According to PBEsol, B₆Co₂₁W₂ in Fm-3m, No. 225 has a minority-spin electron-phonon coupling constant λ of 0.45 and a minority-spin transport electron-phonon coupling constant of 0.45.
According to r2SCAN, AuBi₂Pd in P-3m1, No. 164 has a total e–ph coupling constant of 0.55, a partial λ of the lowest three phonon branches relative to λ_tot of 45 %, a Tc of 0.80 K, a Tc^aniso of 0.82 K, a McMillan superconducting critical temperature of 0.91 K and a Tc^AD of 0.93 K.
When Au5Ba (P6/mmm) is measured, the superconducting temperature is 0.7 K. According to r2SCAN, Au₅Ba in P6/mmm, No. 191 has a total e–ph coupling constant of 0.71, a partial λ of the lowest three phonon branches relative to λ_tot of 45 %, a Tc of 1.8 K, a Tc^aniso of 1.9 K, a McMillan superconducting critical temperature of 2.0 K and a Tc^AD of 2.0 K.
According to PBEsol + SOC, Au₂Si₂Sr in I4/mmm, No. 139 has a total e–ph coupling constant of 0.44, a partial λ of the lowest three phonon branches relative to λ_tot of 35 %, a Tc of 0.41 K, a Tc^aniso of 0.50 K, a McMillan superconducting critical temperature of 0.52 K and a Tc^AD of 0.53 K.
According to r2SCAN, Au₃Sc in Pmmn, No. 59 has a total e–ph coupling constant of 0.29, a partial λ of the lowest three phonon branches relative to λ_tot of 24 %, a Tc of 0.00 K, a Tc^aniso of 0.00 K, a Sommerfeld constant γ including the electron-phonon factor (1 + λ) of 4.5 mJ/(K² mol of formula units) and a spin-summed density of states at the Fermi energy of 0.37 per eV per atom.
According to r2SCAN, MgRh₄Y₃ in R-3m, No. 166 has a total e–ph coupling constant of 0.14, a partial λ of the lowest three phonon branches relative to λ_tot of 31 %, a Tc of 0.00 K, a Tc^aniso of 0.00 K, a Sommerfeld constant γ including the electron-phonon factor (1 + λ) of 7.2 mJ/(K² mol of formula units) and a spin-summed density of states at the Fermi energy of 0.34 per eV per atom.
According to r2SCAN, Mg₂RuY₂ in I4/mmm, No. 139 has a total e–ph coupling constant of 0.22, a partial λ of the lowest three phonon branches relative to λ_tot of 28 %, a Tc of 0.00 K, a Tc^aniso of 0.00 K, a Sommerfeld constant γ including the electron-phonon factor (1 + λ) of 6.6 mJ/(K² mol of formula units) and a spin-summed density of states at the Fermi energy of 0.46 per eV per atom.
According to r2SCAN, YCu2 in Imma has a total e–ph coupling constant of 0.50, a partial λ of the lowest three phonon branches relative to λ_tot of 47 %, a Tc of 0.74 K, a Tc^aniso of 0.83 K, a McMillan superconducting critical temperature of 0.88 K and a Tc^AD of 0.90 K.
According to r2SCAN, Ag₅Ba in P6/mmm, No. 191 has a total e–ph coupling constant of 0.53, a partial λ of the lowest three phonon branches relative to λ_tot of 35 %, a Tc of 0.75 K, a Tc^aniso of 0.92 K, a McMillan superconducting critical temperature of 0.88 K and a Tc^AD of 0.90 K.
At the PBEsol level, AuMnPd₂ in P4/mmm, No. 123 shows a minority-spin electron-phonon coupling constant λ of 0.10 and a minority-spin transport electron-phonon coupling constant of 0.10.
At the r2SCAN level, CoGe₂Y in Cmcm, No. 63 shows a total e–ph coupling constant of 0.41, a partial λ of the lowest three phonon branches relative to λ_tot of 26 %, a Tc of 0.30 K, a Tc^aniso of 0.35 K, a McMillan superconducting critical temperature of 0.35 K and a Tc^AD of 0.35 K.
According to r2SCAN, BaIn4 in I4/mmm has a total e–ph coupling constant of 0.31, a partial λ of the lowest three phonon branches relative to λ_tot of 43 %, a Tc of 0.00 K, a Tc^aniso of 0.00 K, a Sommerfeld constant γ including the electron-phonon factor (1 + λ) of 3.2 mJ/(K² mol of formula units) and a spin-summed density of states at the Fermi energy of 0.20 per eV per atom.
At the r2SCAN level, AuIn₃Ir₂Y₃ in P-62m, No. 189 shows a total e–ph coupling constant of 0.64, a partial λ of the lowest three phonon branches relative to λ_tot of 28 %, a Tc of 2.1 K, a Tc^aniso of 2.2 K, a McMillan superconducting critical temperature of 2.3 K and a Tc^AD of 2.4 K.
According to r2SCAN, Lu3SnC in Pm-3m has a total e–ph coupling constant of 0.28, a partial λ of the lowest three phonon branches relative to λ_tot of 24 %, a Tc of 0.00 K, a Tc^aniso of 0.00 K, a Sommerfeld constant γ including the electron-phonon factor (1 + λ) of 6.3 mJ/(K² mol of formula units) and a spin-summed density of states at the Fermi energy of 0.42 per eV per atom.
According to PBEsol + SOC, CoO₂Pt in R-3m, No. 166 has a total e–ph coupling constant of 0.06, a partial λ of the lowest three phonon branches relative to λ_tot of 95 %, a Tc of 0.00 K, a Tc^aniso of 0.00 K, a Sommerfeld constant γ including the electron-phonon factor (1 + λ) of 0.96 mJ/(K² mol of formula units) and a spin-summed density of states at the Fermi energy of 0.10 per eV per atom.
At the r2SCAN level, CuPd₃Y₄ in Pmm2, No. 25 shows a total e–ph coupling constant of 0.31, a partial λ of the lowest three phonon branches relative to λ_tot of 25 %, a Tc of 0.00 K, a Tc^aniso of 0.00 K, a Sommerfeld constant γ including the electron-phonon factor (1 + λ) of 16 mJ/(K² mol of formula units) and a spin-summed density of states at the Fermi energy of 0.66 per eV per atom.
At the PBEsol + SOC level, Mg₂Th in Fd-3m, No. 227 shows a total e–ph coupling constant of 0.48, a partial λ of the lowest three phonon branches relative to λ_tot of 48 %, a Tc of 0.47 K, a Tc^aniso of 0.48 K, a McMillan superconducting critical temperature of 0.52 K and a Tc^AD of 0.54 K.
Measurements on LaIr3B2 (P6/mmm) find a superconducting temperature of 1.65 K. At the r2SCAN level, LaIr3B2 in P6/mmm shows a total e–ph coupling constant of 0.86, a partial λ of the lowest three phonon branches relative to λ_tot of 72 %, a Tc of 4.0 K, a Tc^aniso of 5.3 K, a McMillan superconducting critical temperature of 4.5 K and a Tc^AD of 4.8 K.
According to PBEsol + SOC, B2 ScIr in Pm-3m has a total e–ph coupling constant of 0.04, a partial λ of the lowest three phonon branches relative to λ_tot of 60 %, a Tc of 0.00 K, a Tc^aniso of 0.00 K, a Sommerfeld constant γ including the electron-phonon factor (1 + λ) of 0.89 mJ/(K² mol of formula units) and a spin-summed density of states at the Fermi energy of 0.18 per eV per atom.
At the r2SCAN level, Zr5Te4 in I4/m shows a total e–ph coupling constant of 0.43, a partial λ of the lowest three phonon branches relative to λ_tot of 20 %, a Tc of 0.40 K, a Tc^aniso of 0.47 K, a McMillan superconducting critical temperature of 0.47 K and a Tc^AD of 0.48 K.
According to PBEsol, Co₇Pt in Fm-3m, No. 225 has a minority-spin electron-phonon coupling constant λ of 1.01 and a minority-spin transport electron-phonon coupling constant of 1.30.
According to PBEsol + SOC, RuTh in Cmcm, No. 63 has a total e–ph coupling constant of 0.37, a partial λ of the lowest three phonon branches relative to λ_tot of 37 %, a Tc of 0.11 K, a Tc^aniso of 0.15 K, a McMillan superconducting critical temperature of 0.13 K and a Tc^AD of 0.13 K.
As measured, LaPtGe (I41md) has an electron–phonon coupling constant of 0.67 (tetragonal LaPtSi-type, ordered ternary variant of alpha-ThSi2, by McMillan's formula, specific heat and Tc) and a superconducting temperature of 3.53 K (tI12 (LaPtSi type)). At the r2SCAN level, LaPtGe in I41md shows a total e–ph coupling constant of 0.95, a partial λ of the lowest three phonon branches relative to λ_tot of 34 %, a Tc of 5.8 K, a Tc^aniso of 6.5 K, a McMillan superconducting critical temperature of 6.0 K and a Tc^AD of 6.3 K.
According to r2SCAN, half-Heusler MgPtSb in F-43m, No. 216 has a total e–ph coupling constant of 0.40, a partial λ of the lowest three phonon branches relative to λ_tot of 52 %, a Tc of 0.21 K, a Tc^aniso of 0.22 K, a McMillan superconducting critical temperature of 0.25 K and a Tc^AD of 0.26 K.